Computed values

At the GGA-PBEsol level, SrNiMn2 [R3m, no. 160] (remark: not the ground state) shows a polycrystalline P-wave velocity of 4.086 km s⁻¹, a polycrystalline transverse sound velocity of 2.225 km s⁻¹ and a θD from elastic constants of 274.6 K.

At the GGA-PBEsol level, V6Mo3TiCr2 [Immm, no. 71] shows a polycrystalline P-wave velocity of 6.100 km s⁻¹, a polycrystalline transverse sound velocity of 2.558 km s⁻¹ and a θD from elastic constants of 362.6 K.

According to PET-OMAD-S (machine-learned potential), AuPbAs [P213, no. 198] has a polycrystalline P-wave velocity of 2.865 km s⁻¹, a polycrystalline transverse sound velocity of 1.126 km s⁻¹ and a θD from elastic constants of 133.0 K.

According to GGA-PBEsol, ZnFe2O4 (zinc ferrite) [Imma, no. 74] has a polycrystalline P-wave velocity of 6.777 km s⁻¹, a polycrystalline transverse sound velocity of 3.270 km s⁻¹ and a θD from elastic constants of 503.6 K. In the lab, ZnFe2O4 (Fd-3m) shows a longitudinal speed of sound of 7.276 km/s (Hill average of ultrasonic elastic constants of Li et al.), a transverse speed of sound of 3.425 km/s (single crystal, Hill average of ultrasonic elastic constants of Watanabe et al.) and a Debye temperature of 518.8 K (single crystal, from elastic constants, from ultrasonic elastic constants of Watanabe et al.).